## NbWMoCo$_{5}$ (Amm2)
PBEsol+DMFT results
electronic specific heat coefficient: 34.792 mJ/(mol K²)

## ordered Ba$_{0.2}$Ca$_{0.8}$Se (C2/m)
r²SCAN+rVV10 results
Cv (T = 50 K): 17.4 J/(mol K)
Cv (T = 100 K): 35.6 J/(mol K)
Cv (T = 200 K): 45.6 J/(mol K)
Cv (T = 298 K): 47.8 J/(mol K)
Cv (T = 600 K): 49.4 J/(mol K)
Cv (T = 1000 K): 49.6 J/(mol K)

## BaNiSn (C2/m)
r2SCAN meta-GGA results
ΔE$_{hull}$: 74 meV atom⁻¹
E$_{coh}$ per atom: 3.81 eV per atom
N(E$_{F}$): 0.60 per eV per atom
Sommerfeld constant without mass enhancement: 4.23 mJ/(mol K²)
mass per unit volume: 6.22 g/cm3
formation enthalpy with spin-orbit coupling: -0.493 eV per atom

## Cs4NaHg3F12 (Im-3m)
r2SCAN meta-GGA results
ΔE$_{hull}$: 0.0 meV atom⁻¹
E$_{coh}$ per atom: 3.08 eV per atom
N(E$_{F}$): 0.27 per eV per atom
Sommerfeld constant without mass enhancement: 12.6 mJ/(mol K²)
mass per unit volume: 6.12 g/cm3
formation enthalpy with spin-orbit coupling: -2.294 eV per atom

## U$_{2}$HfS$_{6}$ (C2/m)
r²SCAN+rVV10 results
ΔE$_{hull}$: 102 meV atom⁻¹
E$_{coh}$ per atom: 5.83 eV per atom
N(E$_{F}$): 0.55 per eV per atom
Sommerfeld constant without mass enhancement: 11.79 mJ/(mol K²)
mass per unit volume: 6.09 g/cm3
formation enthalpy with spin-orbit coupling: -1.705 eV per atom

## La$_{3}$Pd$_{4}$Ge$_{4}$ (Immm)
r2SCAN meta-GGA results
Δ$_{SC}$: 0.69 meV
relative spread of the superconducting gap: 54 %
London length λ$_{L}$: 78 nm
superconducting coherence length: 62 nm
electronic heat capacity coefficient renormalised by electron-phonon coupling: 33 mJ/(K² mol of formula units)
Fermi-level density of states g(E$_{F}$) summed over spin: 0.70 per eV per atom
experiment: Sommerfeld coefficient = 27 mJ/(mol K²) (below 5 K, by relaxation calorimetry, on a polycrystal)

## Ti$_{4}$O$_{5}$ (I4/m), -1% biaxial strain in the (001) plane
PBEsol+DMFT results
electronic specific heat coefficient: 11.745 mJ/(mol K²)

## Sr$_{2}$Al$_{3}$Si (R$\bar{3}$m)
r2SCAN meta-GGA results
ΔE$_{hull}$: 97 meV atom⁻¹
E$_{coh}$ per atom: 3.47 eV per atom
N(E$_{F}$): 0.42 per eV per atom
Sommerfeld constant without mass enhancement: 5.88 mJ/(mol K²)
mass per unit volume: 3.51 g/cm3

## Bi$_{3}$AsTe$_{6}$ (R3m)
r²SCAN+rVV10, harmonic, at constant volume results
isochoric heat capacity at 298 K from r2SCAN harmonic lattice dynamics: 245 J/(mol K)

## ordered AlAs$_{0.25}$P$_{0.75}$ (P3m1)
PET-OMAD-S (machine-learned potential) results
entropy at 298.15 K: 47.14 J/(mol K)

## chalcopyrite BeSnAs$_{2}$
PET-OMAD-S (machine-learned potential) results
lowest zone-center optical phonon frequency (negative if imaginary): 74.94 cm^-1
directionally averaged linear coefficient of thermal expansion (CTE) at room temperature: 5.414 ppm/K
Grüneisen parameter at room temperature: 0.621
heat capacity at constant pressure (300 K): 87.52 J/(mol K)
entropy at 298.15 K: 120.32 J/(mol K)

## L21 TaCo$_{2}$Al
PBEsol+DMFT results
electronic specific heat coefficient: 19.160 mJ/(mol K²)

## Ba$_{2}$AgAu$_{3}$In$_{4}$ (P$\bar{4}$m2)
r2SCAN meta-GGA results
ΔE$_{hull}$: 12 meV atom⁻¹
E$_{coh}$ per atom: 3.26 eV per atom
N(E$_{F}$): 0.59 per eV per atom
Sommerfeld constant without mass enhancement: 13.8 mJ/(mol K²)
mass per unit volume: 9.01 g/cm3
formation enthalpy with spin-orbit coupling: -0.593 eV per atom

## Pd$_{3}$CuZn$_{12}$ (P4/mmm)
r2SCAN meta-GGA results
ΔE$_{hull}$: 27 meV atom⁻¹
E$_{coh}$ per atom: 2.40 eV per atom
N(E$_{F}$): 0.27 per eV per atom
Sommerfeld constant without mass enhancement: 10.2 mJ/(mol K²)
mass per unit volume: 8.85 g/cm3

## CeNi (Cmcm)
r2SCAN meta-GGA results
ΔE$_{hull}$: 123 meV atom⁻¹
E$_{coh}$ per atom: 4.58 eV per atom
N(E$_{F}$): 1.93 per eV per atom
Sommerfeld constant without mass enhancement: 9.08 mJ/(mol K²)
mass per unit volume: 8.05 g/cm3
experiment: Sommerfeld coefficient = 85 mJ/(mol K²)

## Sc$_{3}$Ni$_{7}$Zn$_{2}$ (R$\bar{3}$m)
r2SCAN meta-GGA results
ΔE$_{hull}$: 18 meV atom⁻¹
E$_{coh}$ per atom: 4.39 eV per atom
N(E$_{F}$): 0.52 per eV per atom
Sommerfeld constant without mass enhancement: 14.6 mJ/(mol K²)
mass per unit volume: 6.98 g/cm3

## CsPa$_{2}$S$_{5}$ (Immm)
r²SCAN+rVV10 results
ΔE$_{hull}$: 16 meV atom⁻¹
E$_{coh}$ per atom: 5.61 eV per atom
N(E$_{F}$): 0.28 per eV per atom
Sommerfeld constant without mass enhancement: 5.28 mJ/(mol K²)
mass per unit volume: 6.04 g/cm3
formation enthalpy with spin-orbit coupling: -1.881 eV per atom

## ScOs2 (P63/mmc)
r2SCAN meta-GGA results
ΔE$_{hull}$: 0.0 meV atom⁻¹
E$_{coh}$ per atom: 7.18 eV per atom
N(E$_{F}$): 0.88 per eV per atom
Sommerfeld constant without mass enhancement: 6.21 mJ/(mol K²)
mass per unit volume: 14.26 g/cm3
formation enthalpy with spin-orbit coupling: -0.448 eV per atom
experiment: Sommerfeld coefficient = 12.69 mJ/(mol K²) (from the heat capacity, on a polycrystal)

## Ni3N (P6322), (11-20) surface, 4.5 Å film
PBEsol+DMFT results
electronic specific heat coefficient: 40.56 mJ/(mol K²)

## Ca3Pt3Al8 (C2/m)
r2SCAN meta-GGA results
ΔE$_{hull}$: 85 meV atom⁻¹
E$_{coh}$ per atom: 4.49 eV per atom
N(E$_{F}$): 0.28 per eV per atom
Sommerfeld constant without mass enhancement: 9.2 mJ/(mol K²)
mass per unit volume: 5.88 g/cm3
formation enthalpy with spin-orbit coupling: -0.768 eV per atom

## Ti2VSn (P4/mmm)
r2SCAN meta-GGA results
ΔE$_{hull}$: 81 meV atom⁻¹
E$_{coh}$ per atom: 4.58 eV per atom
N(E$_{F}$): 0.47 per eV per atom
Sommerfeld constant without mass enhancement: 4.40 mJ/(mol K²)
mass per unit volume: 6.38 g/cm3
formation enthalpy with spin-orbit coupling: -0.251 eV per atom

## RuB2 (Pmmn)
r2SCAN meta-GGA results
equilibrium volume at room temperature: 9.05 A^3/atom
crystal density (300 K): 7.50 g/cm3
B$_{static}$: 293 GPa
bulk modulus of elasticity at 0 K: 285 GPa
bulk modulus of elasticity at room temperature: 282 GPa
Cp at room temperature: 49.8 J/(mol K)
experiment: volume = 8.97 Å³/atom (diffraction), density = 7.567 g/cm³ (X-ray), bulk modulus = 281 GPa (X-ray diffraction under pressure)

## Ni3PtSi8 (Pm-3m)
PBEsol+DMFT results
electronic specific heat coefficient: 5.98 mJ/(mol K²)

## CuAgAl$_{2}$Te$_{4}$ (I$\bar{4}$)
DFT (PBEsol) results
directionally averaged linear coefficient of thermal expansion (CTE) at room temperature: 6.249 ppm/K
Grüneisen parameter at room temperature: 0.734
heat capacity at constant pressure (300 K): 188.96 J/(mol K)
entropy at 298.15 K: 316.40 J/(mol K)

## stoichiometric PtAl$_{2}$
r2SCAN meta-GGA results
volume change vs. the unreacted elements: 9.19 %
enthalpy of formation: -279.6 kJ/mol
E$_{hull}$ (compound itself excluded from the hull): -8.7 kJ/mol
E: 120 GPa
bulk modulus: 142 GPa
modulus of rigidity: 44 GPa

## Fe2MnAl (I4mm)
r2SCAN meta-GGA results
equilibrium volume at room temperature: 12.83 A^3/atom
crystal density (300 K): 6.26 g/cm3
B$_{static}$: 114 GPa
bulk modulus of elasticity at 0 K: 111 GPa
bulk modulus of elasticity at room temperature: 108 GPa
Cp at room temperature: 94.4 J/(mol K)

## CdPtPd$_{2}$ (P4/mmm)
PBEsol+DMFT results
electronic specific heat coefficient: 6.388 mJ/(mol K²)

## WMn2B4 (Immm)
r2SCAN meta-GGA results
50 K vibrational entropy: 2.8 J/(mol K)
100 K vibrational entropy: 18.9 J/(mol K)
200 K vibrational entropy: 61.6 J/(mol K)
298 K vibrational entropy: 102.9 J/(mol K)
600 K vibrational entropy: 200.9 J/(mol K)
1000 K vibrational entropy: 284.2 J/(mol K)

## LaCo$_{4}$Ga (P$\bar{6}$m2)
r2SCAN meta-GGA results
ΔE$_{hull}$: 160 meV atom⁻¹
E$_{coh}$ per atom: 4.35 eV per atom
N(E$_{F}$): 0.90 per eV per atom
Sommerfeld constant without mass enhancement: 12.66 mJ/(mol K²)
mass per unit volume: 8.10 g/cm3

## Hf3ZrRh2 (P4mm)
r2SCAN meta-GGA results
ΔE$_{hull}$: 10 meV atom⁻¹
E$_{coh}$ per atom: 6.57 eV per atom
N(E$_{F}$): 0.69 per eV per atom
Sommerfeld constant without mass enhancement: 9.72 mJ/(mol K²)
mass per unit volume: 12.29 g/cm3
formation enthalpy with spin-orbit coupling: -0.635 eV per atom

## Zr$_{2}$B (R3m)
r2SCAN meta-GGA results
ΔE$_{hull}$: 47 meV atom⁻¹
E$_{coh}$ per atom: 6.34 eV per atom
N(E$_{F}$): 0.59 per eV per atom
Sommerfeld constant without mass enhancement: 4.17 mJ/(mol K²)
mass per unit volume: 6.26 g/cm3

## EuFe2As2 (I4/mmm)
r2SCAN meta-GGA results
50 K vibrational entropy: 25.0 J/(mol K)
100 K vibrational entropy: 69.0 J/(mol K)
200 K vibrational entropy: 137.0 J/(mol K)
298 K vibrational entropy: 183.0 J/(mol K)
600 K vibrational entropy: 267.5 J/(mol K)
1000 K vibrational entropy: 330.5 J/(mol K)